DFT (PBEsol) run on Pb2ZnCa4 in R-3m finished: density = 4.990 g/cm³, mean distance to the nearest neighbour = 3.229 Å, lattice constant a = 5.325 Å, lattice constant c = 26.02 Å, mean distance from the Zn site to its 8 nearest neighbours = 3.240 Å
r²SCAN + spin-orbit coupling run on CdI2-type tin diselenide, negative charge carriers (e⁻) (remark: The undoped crystal's own electrons and holes change the coefficient by 10 μV/K or more up to 10¹⁹ per cm³ at 900 K, and the second set's often at heavier doping and lower temperature too. Those values hang on the gap, and on giving electrons and holes the same relaxation time. r2SCAN usually makes a gap too narrow. HSE06 gives these bands a gap of 1.21 eV) finished: Seebeck coefficient at 300 K (doping 1e+18 per cm³) = -527 μV/K, Seebeck coefficient at 300 K (doping 1e+19 per cm³) = -331 μV/K, Seebeck coefficient at 300 K (doping 1e+20 per cm³) = -151 μV/K, Seebeck coefficient at 300 K (doping 1e+21 per cm³) = -36 μV/K
r²SCAN+U+rVV10 run on Cs2VCl5F in I4mm finished: energy above hull = 2 meV/atom, density = 3.35 g/cm³
DFT (r2SCAN) run on Hf3Te4 in P63/m finished: shear modulus = 31 GPa, Young's modulus = 79 GPa
DFT (PBEsol) run on MoPt3 in P63/mmc finished: density of states within about 0.4 eV of the Fermi level = 0.812 states/eV per atom
DFT (r2SCAN) run on Nb3Mo13 in Pm-3m finished: reflectance (450 nm) = 60 %, reflectance (550 nm) = 59 %, reflectance (633 nm) = 60 %, reflectance (650 nm) = 61 %
DFT (r2SCAN) run on Rb2PbO3 in Cmc21 finished: spontaneous polarisation = 11.8 μC/cm², switching barrier upper bound = 4.1 meV/atom, polar well depth upper bound = 4.1 meV/atom, ideal switching field upper bound = 4.2 MV/cm, non-polar reference's energy above the crystal = 4.1 meV/atom
r²SCAN+rVV10 run on Ba4ZrSe6 in R-3c finished: field gradient Vzz (Zr) = -0.74 ×10²¹ V/m², field gradient's asymmetry (Zr) = 0.00, quadrupole coupling size (Zr) = 3.13 MHz, highest NQR line (Zr) = 0.939 MHz, field gradient Vzz (Se) = 3.73 ×10²¹ V/m², field gradient's asymmetry (Se) = 0.90
DFT (PBEsol) run on KGdSe2 in R-3m finished: bulk modulus = 38 GPa
r²SCAN+SOC run on Ti2ZrGeO8 in Pmmm finished: volume = 11 Å³/atom
hybrid DFT (HSE06) run on Ti2Ca3O7 in Cmc2_1 finished: computed band gap = 4.1 eV; vs experiment: band gap = 3.94 eV (single crystal, 300 K, optical absorption)
r²SCAN+rVV10 run on ZrTeSe in C2/m finished: energy of formation = -1.3 eV/atom
revTPSS run on boron nitride in F-43m finished: elastic constant C33 = 781 GPa, elastic constant C44 = 449 GPa, elastic constant C66 = 449 GPa; vs experiment: C44 = 480 GPa (cubic)
DFT (r2SCAN) run on calcium orthostannate in Pccn finished: energy of formation = -2.7 eV/atom
hybrid DFT (HSE06) run on 3C-silicon carbide, Cl interstitial migration, 1- charge state (remark: At the lowest form or the saddle a carrier is only weakly bound, and spreads over much of the supercell; this method missed its lab check) finished: migration barrier (in all three dimensions) = 1.45 eV
r²SCAN+rVV10 run on Fm-3m Pt(110) on F-43m AlP(110) finished: shortest distance across = 2.20 Å, interface dipole = 0.628 eV
r²SCAN+rVV10 run on Hg3As2Br2 in P-1 finished: electron mass (at 10° from [111]) = 0.15 m_e, electron mass (at 28° from [10−1]) = 0.88 m_e, electron mass (at 13° from b) = 1.5 m_e
vdW-DF-C09 run on In3Au5 in Cmcm, Pb_In defect (7-fold site), 1 in 12 finished: density of states within about 0.4 eV of the Fermi level = 0.315 states/eV per atom
DFT (r2SCAN) run on Rh3FeMg2 in P4/mmm (remark: metallic, and in good metals electrons carry most of the heat) finished: bulk over shear modulus = 1.86, longitudinal sound speed = 5.66 km/s, transverse sound speed = 3.17 km/s, mean sound speed = 3.52 km/s, Debye temperature = 433 K, minimum lattice thermal conductivity = 1.1 W/(m K)
hybrid DFT (HSE06) run on murdochite-type MnNi6O8 finished: free path beyond which half of the heat is carried at 300 K by the Boltzmann equation in HSE06 = 93.5 nm, share of the heat-carrying phonons' scattering that is by four-phonon collisions in HSE06 at 300 K = 5 %
DFT (r2SCAN) run on SnZnCa(10-12) in P6_3/mmc finished: work function = 3.4 eV
DFT (r2SCAN) run on anticotunnite magnesium silicide finished: rise of the highest Raman-active line for 1% of linear compression = 15.9 cm⁻¹
r²SCAN+rVV10 run on C14H16N2OPd in P-1 finished: energy of formation = -0.1 eV/atom
DFT (r2SCAN) run on Rh2Ni6Cr3 in P-1 finished: resistivity times mean free path along worst axis = 20.8 ×10⁻¹⁶ Ω m²